DFT results

1. CaAu10In in Pmmm: DFT (r2SCAN) NN Au–Au separation 2.71 Å, d_NN(Au–In) 3.03 Å, d_NN(Ca–Au) 3.19 Å
2. CsCaTbCl6 in P312: r2SCAN+rVV10 electron effective mass in the ab plane 4.4 m_0, m_e* along c 9.4 m_0
3. VWPt4 in P4/mmm: r2SCAN + SOC V orbital moment for magnetization along the a axis 0.043 μ_B
4. chromium ditelluride in Pnnm: v2-sregTM (remark: not the ground state) magnetization M 0.00 Bohr magnetons per atom; vs experiment: CrTe2 (P-3m1): saturation moment per atom 0.5667 μB
5. Li2Pd3Al in P-3m1: DFT (r2SCAN) per-atom electron population of the occupied Pd(4d) states 9.5, occupied Pd 4d band centre relative to E_F -3.29 eV, per-atom electron population of the occupied Al(3p) states 2.2, occupied Al 3p band centre relative to E_F -3.54 eV
6. RbMoH2Cl8 in P-1: r2SCAN+U+rVV10 ⟨V_Bader⟩(Rb) 28.7 Å3, ⟨V_Bader⟩(Mo) 11.2 Å3, ⟨V_Bader⟩(H) 3.7 Å3, ⟨V_Bader⟩(Cl) 30.6 Å3
7. monochlorogermane in Cmc21: hybrid DFT (HSE06) computed direct gap E_g^dir 6.03 eV, bandgap calculated with spin–orbit coupling (SOC) 5.88 eV
8. Y3IrPd2Sn3 in P-62m: DFT (r2SCAN) free-carrier plasma frequency 3.40 eV, RMS Fermi velocity 4.74 ×10⁵ m/s, resistivity–mean free path product (ρλ) 20.9 ×10⁻¹⁶ Ω m², smallest intraband plasma frequency 2.96 eV, largest principal plasma frequency 4.13 eV, ρλ product along the best axis 14.5 ×10⁻¹⁶ Ω m²
9. Ca2AgIn8 in P4/mmm: DFT (r2SCAN) colour parameter L* 91, CIE a* 0.00, b* value 1, colour coordinate C* (CIELAB) 1
10. Fr2MnV2O6Br2 in Cmm2: r2SCAN+U density-of-states mass of conduction electrons 15 m_0, effective DOS N_c (T = 300 K) 1.5e+21 cm^-3, CB1–CB2 separation within the CBM spin channel 0.00 eV, valence-band hole effective mass 13 m_0, m_h* (DOS) 12 m_0, valence-band effective DOS at 300 K 1.1e+21 cm^-3
11. Ba4YCuW2O12 in P4/mmm, valence-band holes: r2SCAN + SOC (remark: The undoped crystal's own electrons and holes change the coefficient by 10 μV/K or more up to 10²⁰ per cm³ at 300 K, up to 10²¹ at 600 K and up to 10²¹ at 900 K, and the second set's often at heavier doping and lower temperature too. Those values, of which some even have their sign reversed, hang on the gap, and on giving electrons and holes the same relaxation time. r2SCAN usually makes a gap too narrow. HSE06 gives these bands a gap of 1.37 eV) maximum PF/τ at 300 K 17 ×10¹⁰ W/(m K² s), maximum PF/τ at 600 K 27 ×10¹⁰ W/(m K² s), maximum PF/τ at 900 K 18 ×10¹⁰ W/(m K² s)
12. HgIn2SeTe3 in P1: DFT (r2SCAN) min. optical phonon freq. at Γ (imag. as negative) 36.44 1/cm
13. Na2NpN3 in C2/m: r2SCAN shifted to the HSE06 gap long-wavelength refractive index 2.68, high-frequency relative permittivity 7.17, n at 589 nm 3.23, optical anisotropy Δn in the long-wavelength limit 0.701, Δn at 589 nm 1.222, direct absorption edge (α = 1 μm⁻¹) 2.15 eV
14. C12H30IN6NaO6 in R-3: r2SCAN+rVV10 elastic stiffness C11 38.0 GPa, elastic stiffness C12 16.0 GPa, elastic stiffness C13 3.7 GPa, elastic stiffness C33 30.0 GPa, elastic stiffness C44 3.4 GPa, elastic stiffness C14 0.2 GPa
15. Ca3Ni4Al2 in C2/m: DFT (r2SCAN) ⟨V_Bader⟩(Ca) 14.7 Å3, ⟨V_Bader⟩(Ni) 24.2 Å3, ⟨V_Bader⟩(Al) 14.1 Å3
16. CdIn2S4 in Fd-3m, (310) surface, ending in half a plane of InS2 over S, from the bulk band edges: DFT (r2SCAN) surface ionisation energy 6.64 eV
17. Ba6ZrO8 in Fm-3m, electron carriers: HSE06 + SOC peak thermoelectric power factor per relaxation time at 300 K for a thermopower magnitude of 100 μV/K or more 9.6 ×10¹⁰ W/(m K² s)
18. Sc3As2Se in Immm: DFT (r2SCAN) per-atom electron population of the occupied Se(4p) states 4.8, occupied Se 4p band centre relative to E_F -4.83 eV
19. TiAl7 in Fm-3m: HSEsol (remark: doubtful) Θ_D (elastic) 440.6 K
20. Ge2SnS2Se4 in P3m1: rVV10 (remark: doubtful: differences from other cells or methods may come from unequal k-meshes, smearings or other settings) min. optical phonon freq. at Γ (imag. as negative) 19.85 1/cm
21. Tl2MnI2Br2 in C2/m: r2SCAN+U+rVV10 d_NN(Mn–Br) 2.61 Å, d_NN(Mn–I) 2.98 Å, d_NN(Tl–Br) 3.16 Å
22. silicon monoselenide in Cmc21: r2SCAN+rVV10 shear modulus μ 20.8 GPa, modulus of elasticity 50.7 GPa, ν 0.22, ρ 3.64 g cm⁻³, bulk modulus B 23.1 GPa, A_U 3.6
23. NaCu2TaSe4 in Ama2: r2SCANh computed band-gap energy 2.41 eV
24. Ca2Pd3AgAs4 in P-4m2: DFT (r2SCAN) imaginary part of the interband dielectric function at 0.5 eV 48, imaginary part of the interband dielectric function at 0.75 eV 56, imaginary part of the interband dielectric function at 1 eV 39, imaginary part of the interband dielectric function at 1.25 eV 28, imaginary part of the interband dielectric function at 1.5 eV 21, imaginary part of the interband dielectric function at 2 eV 7.4
25. Ga3AlO6 in P-1, Al vacancy, in the growth that favours it most: r2SCAN with HSE06 band edges energy of defect formation with the Fermi level at the gap centre 5.08 eV
26. BiAsO3 in P21/c: r2SCAN+rVV10 elastic stiffness C11 95.8 GPa, elastic stiffness C12 18.5 GPa, elastic stiffness C13 20.6 GPa, elastic stiffness C22 65.2 GPa, elastic stiffness C23 19.7 GPa, elastic stiffness C33 87.3 GPa
27. Y2RhAuC in P4/mmm: DFT (r2SCAN) imaginary part of the interband dielectric function at 3 eV 8.8, imaginary part of the interband dielectric function at 5 eV 7.3
28. La3Ni2Pt13 in P6/mmm: DFT (r2SCAN) computed band-gap energy 0.00 eV
29. Hf4Ni3Al16 in P4/mmm: DFT (r2SCAN) absorption cross section per particle volume (C_abs/V) for a small sphere immersed in water, 400 to 700 nm 13 μm²/μm³, absorption cross section per particle volume (C_abs/V) for a small sphere immersed in water, 700 to 1350 nm 4.8 μm²/μm³
30. Pnma Co2Si(001) on Fm-3m LaN(100): r2SCAN+rVV10 (remark: this method failed a lab check: work of separation) work of separation (WoS) 2.70 J/m^2
31. La5Ga2 in Ibam: DFT (r2SCAN) unscreened free-electron (Drude) plasma energy 2.51 eV, lowest bare plasma energy over all polarisations 2.05 eV, lowest plasmon energy 11.21 eV, −ε_1/ε_2 at 633 nm 0.30, solar absorptance α_s (opaque) 34 %, daylight transmission at 10 nm thickness 18 %
32. WSn2 in I4/mcm: DFT (PBEsol) incompressibility 139 GPa